[HSE06] triclinic RbSnSeS2 (space group P-1, no. 2): computed band gap = 2.07 eV
[r2SCAN] tetragonal Er2FeGa8 (space group P4/mmm, no. 123): C11 = 160 GPa, C12 = 30.7 GPa, C13 = 48.0 GPa, C33 = 159 GPa, C44 = 50.4 GPa, C66 = 46.5 GPa
[MACE-MPA-0 (machine-learned potential)] hexagonal Co10CuPd (space group P-6m2, no. 187): formation energy from the elements = 0.06 eV per atom
[r2SCAN] tetragonal SrAu2Al2 (space group I4/mmm, no. 139): volume-normalised absorption cross-section of a small spherical particle in water over 400–700 nm = 31 μm²/μm³, volume-normalised absorption cross-section of a small spherical particle in water over 700–1350 nm = 2.9 μm²/μm³
[r2SCAN] monoclinic HgCdZn2Ti9N8 (space group P2/m, no. 10): crystallographic density Dx = 6.81 g/cm^3, energy relative to competing phases = 17 meV per atom, cohesive energy (E_coh) = 5.56 eV per atom, total DOS at the Fermi energy = 0.45 per eV per atom
[r2SCAN+rVV10] C5H10N7NaO2 (space group P-1): C24 = -7.6 GPa, C25 = -0.7 GPa, C26 = -4.2 GPa, C34 = -11.2 GPa, C35 = -0.2 GPa, C36 = -0.4 GPa
[r2SCAN] tetragonal ZrTi2Rh3 (space group P4/mmm, no. 123): V/N = 15.7 Å3/atom
[r2SCAN] SrEr2O4 (space group Pnma), at 300 K: 100 × F_cubic/F_harmonic at classical thermal displacements = 15, 100 × τ_4ph⁻¹/τ_total⁻¹ for heat-carrying modes = 7, coherences' conductivity κC as a percentage of total lattice thermal conductivity = 7
[PBEsol] TiB (space group I41/amd): formation energy from the elements = -0.87 eV per atom [lab value: TiB (Pnma): formation enthalpy = -0.829 eV/atom (298 K)]
[r2SCAN] orthorhombic GdLuS3 (space group Cmcm, no. 63): E_hull = 6 meV per atom, cohesive energy (E_coh) = 5.79 eV per atom, crystallographic density Dx = 6.39 g/cm^3
[r2SCAN+U] Li2CuO2 (space group Immm): V/N = 9.7 Å3/atom [lab value: volume = 9.85 Å³/atom (diffraction)]
[r2SCAN] tetragonal Mg3Ag7In2 (space group I4/mmm, no. 139): unscreened plasma frequency = 7.31 eV, root mean square (RMS) electron velocity on the Fermi surface = 12.4 ×10⁵ m/s, interconnect figure of merit ρλ = 11.8 ×10⁻¹⁶ Ω m², minimum plasma frequency = 6.60 eV, maximum plasma frequency = 7.63 eV, ρλ along the most favorable axis = 10.7 ×10⁻¹⁶ Ω m²
[r2SCAN+rVV10 with HSE06 band edges] double perovskite Cs2NaErCl6, Er on the Na site (Er(Na)): number of unpaired spins in the +2 charge state (4f electrons not counted) = 0.00, number of unpaired spins in the +1 charge state (4f electrons not counted) = 1, number of unpaired spins in the 0 charge state (4f electrons not counted) = 2, number of unpaired spins in the -1 charge state (4f electrons not counted) = 3
[BEEF-vdW] chalcopyrite CuGaS2 (space group I-42d): unit-cell parameter a = 5.417 Å, c-axis lattice parameter = 10.685 Å [lab value: a = 5.34 Å (chalcopyrite, X-ray diffraction)]
[r2SCAN] monoclinic La2RhAgAu (space group P2_1/m, no. 11): imaginary part of the interband dielectric function at 0.5 eV = 70, imaginary part of the interband dielectric function at 0.75 eV = 46, imaginary part of the interband dielectric function at 1 eV = 32, imaginary part of the interband dielectric function at 1.25 eV = 22, imaginary part of the interband dielectric function at 1.5 eV = 22, imaginary part of the interband dielectric function at 2 eV = 15
[r2SCAN] tetragonal La5Fe2Ag (space group I4/mcm, no. 140): highest spin moment in any atom-centred sphere = 2.60 Bohr magnetons, relative energy of the lowest-lying non-altermagnetic spin structure (lowest altermagnet taken as zero) = -43 meV per magnetic atom
[r2SCAN] Ba2PdPt3In4 (space group P-4m2): D(EF) = 0.56 per eV per atom
[r2SCAN+DMFT at 600 K with a fixed double counting] hexagonal TiTaMn2Ge2 (space group P-62m, no. 189), double counting: fixed, bands: r2scan, kelvin: 600: relative DMFT spectral weight of the magnetic ions at the poorer gap edge (taken as 0 for no gap or a gap set by a wide band) = 0.00 %
[r2SCAN+rVV10] orthorhombic Ba2GaN (space group Pnma, no. 62): unscreened Drude plasma energy = 1.50 eV, unscreened plasma energy (minimum over polarisation directions) = 1.28 eV, energy of the lowest plasmon mode = 9.79 eV, total solar absorptance of an opaque surface = 61 %, visible light transmittance of a 10 nm film = 52 %, energy width ΔE of the hyperbolic window = 0.00 eV
[r2SCAN shifted to the HSE06 gap] CsRb3Cd2Ge2 (space group Pm): computed absorption onset relative to the band gap = 0.25 eV, optical absorption edge at 10 μm⁻¹ (direct transitions only) = 1.66 eV, 589 nm absorption coefficient due to k-conserving transitions = 38 per μm, ideal solar conversion efficiency of a 0.5 micron thick PV cell without phonon-assisted absorption = 14.5 %
[PBEsol] Sc3AuGa2 (space group P4/mmm): single-crystal elastic constant C33 = 118.9 GPa, single-crystal elastic constant C44 = 64.01 GPa, polarization-averaged intraband plasma energy = 3.276 eV, free-carrier plasma energy in the ab plane = 3.536 eV, intraband plasma energy for polarisation parallel to the c axis = 2.681 eV, (ρλ)_avg over directions = 16.54 10⁻¹⁶ Ω m²
[HSE06+SOC] trigonal BaAg2MgV2O8 (space group P-3, no. 147), conduction-band electrons: thermoelectric power at 600 K and a carrier density of 1e+18 cm⁻³ = -737 μV/K, thermoelectric power at 600 K and a carrier density of 1e+19 cm⁻³ = -539 μV/K, thermoelectric power at 600 K and a carrier density of 1e+20 cm⁻³ = -347 μV/K, thermoelectric power at 600 K and a carrier density of 1e+21 cm⁻³ = -184 μV/K
[r2SCAN] Ti3GeN (space group Cmcm): ħω_p = 3.3 eV, rms Fermi velocity √⟨v_F²⟩ = 0.34 ×10⁶ m/s, ħω_ln = 28 meV, α²F(ω)/ω-weighted RMS phonon energy = 34 meV, EPC constant λ × second moment of the phonon energy ⟨ω²⟩ = 370 meV², λ-weighted median phonon energy = 30 meV
[r2SCAN] monoclinic KGd2CuMo4O16 (space group C2/c, no. 15): electron DOS mass mde = 3.3 m_0, Nc at 300 K = 1.5e+20 per cm³, spacing of the two lowest conduction bands in the spin channel of the CBM = 0.00 eV, hole DOS effective mass = 19 m_0, VB effective density of states at 300 K = 2.1e+21 per cm³, VB1–VB2 splitting in the spin channel of the VBM = 0.00 eV
[r2SCAN+rVV10] tetragonal BaSr3Ni (space group I4mm, no. 107): Ni quadrupolar coupling constant CQ (absolute value) = 8.63 MHz, maximum nickel nuclear quadrupole resonance (NQR) frequency = 4.32 MHz
[r2SCAN] orthorhombic TiCoB (space group Pnma, no. 62): unscreened Drude plasma energy = 2.97 eV, unscreened plasma energy (minimum over polarisation directions) = 2.68 eV, energy of the lowest plasmon mode = 20.44 eV, total solar absorptance of an opaque surface = 42 %, visible light transmittance of a 10 nm film = 17 %, energy width ΔE of the hyperbolic window = 0.00 eV
[GLLB-SC] triclinic NaAgI6 (space group P-1, no. 2) (remark: doubtful): hole effective mass mh* harmonically averaged over directions = 0.963 m_0
[PBEsol+DMFT at 600 K with a fixed double counting, paramagnetic] hexagonal Ti3V2Si3 (space group P6_3/mcm, no. 193): gap in the paramagnetic DMFT spectral function = 0.0 eV, m*/m_DFT from DMFT = 1.22, Sommerfeld constant per formula unit calculated within DMFT = 18.6 mJ/(mol K²), largest instantaneous local magnetic moment along one axis from DMFT = 1.84 Bohr magnetons, max. long-lived local moment mz (DMFT, PM phase) = 0.19 Bohr magnetons
[vdW-DF2] trigonal TaW2N3 (space group P31m, no. 157): formation energy from the elements = -0.31 eV per atom
[r2SCAN+rVV10] Cmcm BaPd(010)/Pm-3n V3Sn(100) interface: interfacial work of separation = 1.48 J/m², shortest nearest-neighbour distance across the interface = 2.56 Å, ΔΦ (BaPd relative to V3Sn) = -2.39 eV
[B3LYP] Heusler Rh2CuSn: formation energy from the elements = -0.42 eV per atom
[r2SCAN] rhombohedral ordered Cs2K0.5Li0.5GaF6 (space group R-3m, no. 166): low-frequency dielectric constant = 7.2